Calculated properties

Experimentally, Ca3Ga2Ge3O12 (Ia-3d) has a Debye temperature of 565 K (garnet, single crystal, from elastic constants, from measured elastic constants, Brillouin scattering). We ran DFT (r2SCAN) on Ca3Ga2Ge3O12 (space group Ia-3d) and found that its phonon cutoff frequency is 828 cm^-1, its ⟨ωph⟩ is 385 cm^-1, its Debye temperature from the mean lattice vibrational frequency is 739 K, its widest phononic band gap is 119 cm^-1, its zero-point vibrational energy (ZPVE) is 71.6 meV per atom and its constant-volume specific heat (Cv, 298 K) is 0.553 J/g·K.
We ran DFT (r2SCAN) on AlCr₅Se₈ (space group #216) and found that its phonon cutoff frequency is 332 cm^-1, its frequency of the highest longitudinal optical (LO) mode at the Γ point is 330 cm^-1, its ⟨ωph⟩ is 184 cm^-1, its Debye temperature from the mean lattice vibrational frequency is 352 K, its widest phononic band gap is 32 cm^-1 and its zero-point vibrational energy (ZPVE) is 34.1 meV per atom.
We ran r2SCAN+rVV10 on Sr₂ZnP₂ (space group #36) and found that its phonon cutoff frequency is 316 cm^-1, its frequency of the highest longitudinal optical (LO) mode at the Γ point is 316 cm^-1, its ⟨ωph⟩ is 167 cm^-1, its Debye temperature from the mean lattice vibrational frequency is 321 K, its widest phononic band gap is 9 cm^-1 and its zero-point vibrational energy (ZPVE) is 31.1 meV per atom.
We ran DFT (r2SCAN) on lithium hexafluorogermanate (space group #136) and found that its phonon cutoff frequency is 686 cm^-1, its frequency of the highest longitudinal optical (LO) mode at the Γ point is 686 cm^-1, its ⟨ωph⟩ is 336 cm^-1, its Debye temperature from the mean lattice vibrational frequency is 644 K, its widest phononic band gap is 32 cm^-1 and its zero-point vibrational energy (ZPVE) is 62.4 meV per atom.
We ran DFT (r2SCAN) on calcium magnesium tungstate (space group #14) and found that its phonon cutoff frequency is 834 cm^-1, its ⟨ωph⟩ is 360 cm^-1, its Debye temperature from the mean lattice vibrational frequency is 690 K, its widest phononic band gap is 72 cm^-1, its zero-point vibrational energy (ZPVE) is 66.9 meV per atom and its constant-volume specific heat (Cv, 298 K) is 0.497 J/g·K.
We ran DFT (r2SCAN) on Sr6YGa(BO3)6 (space group R-3) and found that its phonon cutoff frequency is 1361 cm^-1, its frequency of the highest longitudinal optical (LO) mode at the Γ point is 1349 cm^-1, its ⟨ωph⟩ is 473 cm^-1, its Debye temperature from the mean lattice vibrational frequency is 908 K, its widest phononic band gap is 252 cm^-1 and its zero-point vibrational energy (ZPVE) is 88.0 meV per atom.
In experiments on SrPtGe3 (I4mm), the Debye temperature is 271 K (polycrystal, calorimetric, low-temperature heat capacity). We ran DFT (r2SCAN) on SrPtGe3 (space group I4mm) and found that its phonon cutoff frequency is 242 cm^-1, its ⟨ωph⟩ is 134 cm^-1, its Debye temperature from the mean lattice vibrational frequency is 257 K, its widest phononic band gap is 0 cm^-1, its zero-point vibrational energy (ZPVE) is 24.9 meV per atom and its constant-volume specific heat (Cv, 298 K) is 0.240 J/g·K.
When RbFe2S3 (space group Cmcm) is calculated with DFT (r2SCAN), the phonon cutoff frequency is 415 cm^-1, the frequency of the highest longitudinal optical (LO) mode at the Γ point is 413 cm^-1, the ⟨ωph⟩ is 197 cm^-1, the Debye temperature from the mean lattice vibrational frequency is 378 K, the widest phononic band gap is 75 cm^-1 and the zero-point vibrational energy (ZPVE) is 36.7 meV per atom.
When Li₂(BF₄)F (space group #141) is calculated with DFT (r2SCAN), the phonon cutoff frequency is 1184 cm^-1, the frequency of the highest longitudinal optical (LO) mode at the Γ point is 1183 cm^-1, the ⟨ωph⟩ is 412 cm^-1, the Debye temperature from the mean lattice vibrational frequency is 790 K, the widest phononic band gap is 238 cm^-1 and the zero-point vibrational energy (ZPVE) is 76.6 meV per atom.
When NaGeTaO5 (space group C2/c) is calculated with DFT (r2SCAN), the phonon cutoff frequency is 962 cm^-1, the ⟨ωph⟩ is 368 cm^-1, the Debye temperature from the mean lattice vibrational frequency is 706 K, the widest phononic band gap is 80 cm^-1, the zero-point vibrational energy (ZPVE) is 68.4 meV per atom and the constant-volume specific heat (Cv, 298 K) is 0.422 J/g·K.
When CaBiCuS₃ (space group #11) is calculated with DFT (r2SCAN), the phonon cutoff frequency is 293 cm^-1, the frequency of the highest longitudinal optical (LO) mode at the Γ point is 289 cm^-1, the ⟨ωph⟩ is 156 cm^-1, the Debye temperature from the mean lattice vibrational frequency is 300 K, the widest phononic band gap is 0 cm^-1 and the zero-point vibrational energy (ZPVE) is 29.1 meV per atom.
We ran r2SCAN+rVV10 on NaNdSe2 (space group R-3m) and found that its phonon cutoff frequency is 218 cm^-1, its frequency of the highest longitudinal optical (LO) mode at the Γ point is 218 cm^-1, its ⟨ωph⟩ is 127 cm^-1, its Debye temperature from the mean lattice vibrational frequency is 244 K, its widest phononic band gap is 0 cm^-1 and its zero-point vibrational energy (ZPVE) is 23.7 meV per atom.
When In₂VTe₄ (space group #164) is calculated with r2SCAN+rVV10, the phonon cutoff frequency is 220 cm^-1, the frequency of the highest longitudinal optical (LO) mode at the Γ point is 219 cm^-1, the ⟨ωph⟩ is 120 cm^-1, the Debye temperature from the mean lattice vibrational frequency is 229 K, the widest phononic band gap is 13 cm^-1 and the zero-point vibrational energy (ZPVE) is 22.2 meV per atom.
When Li8NbO6 (space group P-1) is calculated with DFT (r2SCAN), the phonon cutoff frequency is 778 cm^-1, the frequency of the highest longitudinal optical (LO) mode at the Γ point is 778 cm^-1, the ⟨ωph⟩ is 411 cm^-1, the Debye temperature from the mean lattice vibrational frequency is 788 K, the widest phononic band gap is 15 cm^-1 and the zero-point vibrational energy (ZPVE) is 76.4 meV per atom.
When C₄H₆MnN₆O₃ (space group #14) is calculated with r2SCAN+rVV10, the phonon cutoff frequency is 3698 cm^-1, the ⟨ωph⟩ is 911 cm^-1, the Debye temperature from the mean lattice vibrational frequency is 1747 K, the widest phononic band gap is 1008 cm^-1, the zero-point vibrational energy (ZPVE) is 169.4 meV per atom and the constant-volume specific heat (Cv, 298 K) is 1.16 J/g·K.
When Sr4Ru3O10 (space group Cmce) is calculated with DFT (r2SCAN) (remark: may be too low, without LO-TO splitting), the phonon cutoff frequency is 681 cm^-1.
When Li₃AuO₃ (space group #136) is calculated with DFT (r2SCAN), the phonon cutoff frequency is 686 cm^-1, the frequency of the highest longitudinal optical (LO) mode at the Γ point is 686 cm^-1, the ⟨ωph⟩ is 388 cm^-1, the Debye temperature from the mean lattice vibrational frequency is 745 K, the widest phononic band gap is 26 cm^-1 and the zero-point vibrational energy (ZPVE) is 72.2 meV per atom.
We ran DFT (r2SCAN) on Pd₃Si (space group #62) and found that its phonon cutoff frequency is 393 cm^-1, its ⟨ωph⟩ is 180 cm^-1, its Debye temperature from the mean lattice vibrational frequency is 344 K, its widest phononic band gap is 86 cm^-1, its zero-point vibrational energy (ZPVE) is 33.4 meV per atom and its constant-volume specific heat (Cv, 298 K) is 0.266 J/g·K.
When Ge₂Te₃ (space group #162) is calculated with r2SCAN+rVV10, the phonon cutoff frequency is 271 cm^-1, the ⟨ωph⟩ is 114 cm^-1, the Debye temperature from the mean lattice vibrational frequency is 218 K, the widest phononic band gap is 37 cm^-1, the zero-point vibrational energy (ZPVE) is 21.2 meV per atom and the constant-volume specific heat (Cv, 298 K) is 0.229 J/g·K.
When α-chromium(IV) fluoride is calculated with r2SCAN+U+rVV10, the phonon cutoff frequency is 844 cm^-1, the frequency of the highest longitudinal optical (LO) mode at the Γ point is 837 cm^-1, the ⟨ωph⟩ is 338 cm^-1, the Debye temperature from the mean lattice vibrational frequency is 648 K, the widest phononic band gap is 0 cm^-1 and the zero-point vibrational energy (ZPVE) is 62.8 meV per atom.
When EuCuTeO6 (space group P-31c) is calculated with DFT (r2SCAN), the phonon cutoff frequency is 702 cm^-1, the ⟨ωph⟩ is 366 cm^-1, the Debye temperature from the mean lattice vibrational frequency is 701 K, the widest phononic band gap is 40 cm^-1, the zero-point vibrational energy (ZPVE) is 68.0 meV per atom and the constant-volume specific heat (Cv, 298 K) is 0.386 J/g·K.
When alpha-molybdenum(IV) telluride is calculated with r2SCAN+rVV10, the phonon cutoff frequency is 293 cm^-1, the ⟨ωph⟩ is 159 cm^-1, the Debye temperature from the mean lattice vibrational frequency is 305 K, the widest phononic band gap is 51 cm^-1, the zero-point vibrational energy (ZPVE) is 29.6 meV per atom and the constant-volume specific heat (Cv, 298 K) is 0.201 J/g·K.
We ran DFT (r2SCAN) on MgCrVS₄ (space group #74) (remark: may be too low, without LO-TO splitting) and found that its phonon cutoff frequency is 408 cm^-1.